DFT results

Ti<sub>2</sub>KCl<sub>6</sub> (C2/m, monoclinic) by r2SCAN with spin–orbit coupling => spin contribution to the magnetization 0.14 T
AgPd<sub>8</sub> (I4/mmm, tetragonal) by r2SCAN with spin–orbit coupling => spin contribution to the magnetization 0.19 T
ZnCo<sub>6</sub>Ti<sub>5</sub> (Immm, orthorhombic) by r2SCAN with spin–orbit coupling => spin contribution to the magnetization 0.30 T
Pt<sub>2</sub>Co<sub>3</sub>Nb<sub>2</sub> (C2/m, monoclinic) by r2SCAN with spin–orbit coupling => spin contribution to the magnetization 0.33 T
CuPt<sub>4</sub>Pd<sub>7</sub> (P-3m1, trigonal) by r2SCAN with spin–orbit coupling => spin contribution to the magnetization 0.18 T
Rb<sub>3</sub>O<sub>2</sub>F<sub>2</sub> (Immm, orthorhombic) by r2SCAN with spin–orbit coupling => spin contribution to the magnetization 0.08 T
Rh<sub>5</sub>NiMg<sub>2</sub>B<sub>2</sub> (P4/mbm, tetragonal) by r2SCAN with spin–orbit coupling => spin contribution to the magnetization 0.15 T
TiNaK<sub>2</sub>F<sub>6</sub> (Immm, orthorhombic) by r2SCAN with spin–orbit coupling => spin contribution to the magnetization 0.08 T
LiTiTe2 (P-3m1) by r2SCAN with spin–orbit coupling => spin contribution to the magnetization 0.12 T
Fe3Rh4In (P4/mmm) by r2SCAN with spin–orbit coupling => spin contribution to the magnetization 1.38 T
TaMnLi<sub>3</sub>O<sub>6</sub> (C2, monoclinic) by r2SCAN with spin–orbit coupling => spin contribution to the magnetization 0.32 T
Co<sub>12</sub>ScB<sub>6</sub> (R-3m, rhombohedral) by r2SCAN with spin–orbit coupling => spin contribution to the magnetization 0.63 T
cubic V<sub>4</sub>GaSe<sub>8</sub> by r2SCAN with spin–orbit coupling => spin contribution to the magnetization 0.22 T [lab value: V4GaSe8 (rhombohedral distorted lacunar spinel, R3m): saturation moment per atom 0.06538 μB (1.8 K, SQUID magnetometry)]
Fe<sub>2</sub>Mg (P6<sub>3</sub>/mmc, hexagonal) by r2SCAN with spin–orbit coupling => spin contribution to the magnetization 1.33 T
Ga<sub>5</sub>Mn<sub>2</sub>Nb (I4/mmm, tetragonal) by r2SCAN with spin–orbit coupling => spin contribution to the magnetization 0.57 T
Nb6CoRu5 (C2/m) by r2SCAN with spin–orbit coupling => spin contribution to the magnetization 0.11 T
FeNaF<sub>6</sub> (P4<sub>2</sub>nm, tetragonal) by r2SCAN with spin–orbit coupling => spin contribution to the magnetization 0.30 T
CaZrCo4P4 (P4/mmm) by r2SCAN with spin–orbit coupling => spin contribution to the magnetization 0.25 T
V<sub>2</sub>NiS<sub>4</sub> (C2/m, monoclinic) by r2SCAN with spin–orbit coupling => spin contribution to the magnetization 0.21 T
CoIr5Ga6 (Cmmm) by r2SCAN with spin–orbit coupling => spin contribution to the magnetization 0.07 T
VCrKCl<sub>6</sub> (P-31c, trigonal) by r2SCAN with spin–orbit coupling => spin contribution to the magnetization 0.30 T
Fe<sub>14</sub>MoSi (Cmmm, orthorhombic) by r2SCAN with spin–orbit coupling => spin contribution to the magnetization 2.11 T
Ga<sub>2</sub>Ni<sub>9</sub>Cr (P4/mmm, tetragonal) by r2SCAN with spin–orbit coupling => spin contribution to the magnetization 0.14 T